Simulation summary

r2SCAN+U predicts that SrMnP$_2$O$_7$ (P2$_1$/c) has a ΔE$_f$ of -2.8 eV per atom.

DFT (r2SCAN) predicts that HfPd$_9$Te$_2$ (P4/mmm) has a ΔE$_f$ of -0.4 eV per atom.

r2SCAN+U+rVV10 predicts that KCaMoCl$_6$ (P-31c) has a ΔE$_f$ of -2.0 eV per atom.

r2SCAN+rVV10 predicts that BiSe$_2$ (C2/m) has a ΔE$_f$ of -0.3 eV per atom.

DFT (r2SCAN) predicts that Ba$_2$CaPd$_9$ (R-3m) has a ΔE$_f$ of -0.5 eV per atom.

MACE-MPA-0 (machine-learned potential) predicts that Ni$_2$CoCuIn$_2$ (P3m1) has a ΔE$_f$ of 0.0 eV per atom.

DFT (r2SCAN) predicts that LiSbTeO$_6$ (R3) has a ΔE$_f$ of -1.4 eV per atom.

DFT (r2SCAN) predicts that Mo$_5$IrB$_4$ (P4/m) has a ΔE$_f$ of -0.4 eV per atom.

r2SCAN+rVV10 gives K2NaAlBi2 (Ibam) a ΔE$_f$ of -0.5 eV per atom.

DFT (r2SCAN) gives SmCo4B (P6/mmm, #191) a ΔE$_f$ of -0.2 eV per atom.

HSE06+D3(BJ) predicts that a freestanding sheet of Sn$_3$Pt$_2$S$_{10}$ (C2/m) (thickness 1 layer) (remark: doubtful: it includes the strain energy of another functional's geometry) has a ΔE$_f$ of -0.5 eV per atom.

DFT (r2SCAN) gives Fe$_3$Rh$_{12}$Ir (P4/mmm) a ΔE$_f$ of -0.1 eV per atom.

r2SCAN+rVV10 gives Ca$_5$Sn$_2$Te$_2$ (Cmce) a ΔE$_f$ of -1.3 eV per atom.

DFT (r2SCAN) predicts that ZrIrB$_4$ (Pbam) has a ΔE$_f$ of -0.6 eV per atom.

PET-OMat-S (machine-learned potential) gives Mn$_2$FeAs (F-43m) a ΔE$_f$ of -0.1 eV per atom.

hybrid DFT (HSE06) predicts that TiPt$_2$S$_3$Se$_3$ (Cm) (remark: doubtful: it includes the strain energy of another functional's geometry) has a ΔE$_f$ of -0.7 eV per atom.

As measured, Si3N4 (Fd-3m) has a formation enthalpy of -776 kJ/mol, or -1.149 eV/atom (powder, oxide melt drop solution calorimetry). AM05 predicts that cubic Si$_3$N$_4$ has a ΔE$_f$ of -1.1 eV per atom.

DFT (r2SCAN) predicts that MgCo3Ru3P4 (P-6m2) has a ΔE$_f$ of -0.6 eV per atom.

DFT (r2SCAN) gives Sr2CaZn3Sn4 (P-4m2) a ΔE$_f$ of -0.5 eV per atom.

DFT (r2SCAN) gives Ba$_4$MgZn$_3$Ge$_4$ (Imm2) (remark: doubtful: it includes the strain energy of another functional's geometry) a ΔE$_f$ of -0.6 eV per atom.

r2SCAN+rVV10 gives Fr$_2$MnTe$_2$S$_6$ (P-3c1) a ΔE$_f$ of -0.7 eV per atom.

DFT (r2SCAN) gives TaRhGe (P-6m2) a ΔE$_f$ of -0.5 eV per atom.

DFT (r2SCAN) predicts that Zr$_6$IrN$_4$ (Cmcm) has a ΔE$_f$ of -1.6 eV per atom.

DFT (r2SCAN) gives PrScTeO$_6$ (P-31c) a ΔE$_f$ of -2.7 eV per atom.

DFT (r2SCAN) predicts that Ga$_2$Sn$_2$S$_5$ (Pna2$_1$) has a ΔE$_f$ of -0.7 eV per atom.

revPBE predicts that barium hexaferrite (BaFe$_{12}$O$_{19}$) has a ΔE$_f$ of -1.3 eV per atom.

DFT (r2SCAN) predicts that AgMnSe$_2$ (R3m) has a ΔE$_f$ of -0.5 eV per atom.

DFT (PBEsol) gives TaNb$_2$Ni$_2$Al$_7$ (Cm) a ΔE$_f$ of -0.3 eV per atom.

DFT (r2SCAN) predicts that MoAlGe (Fdd2) has a ΔE$_f$ of -0.3 eV per atom.

DFT (r2SCAN) gives KAg$_2$F$_3$ (Cmc2$_1$) a ΔE$_f$ of -1.7 eV per atom.

DFT (r2SCAN) gives CaW$_2$Al$_4$ (I4/mmm) a ΔE$_f$ of -0.2 eV per atom.

DFT (r2SCAN) predicts that SrIrPdGa$_2$ (I-4m2) has a ΔE$_f$ of -0.7 eV per atom.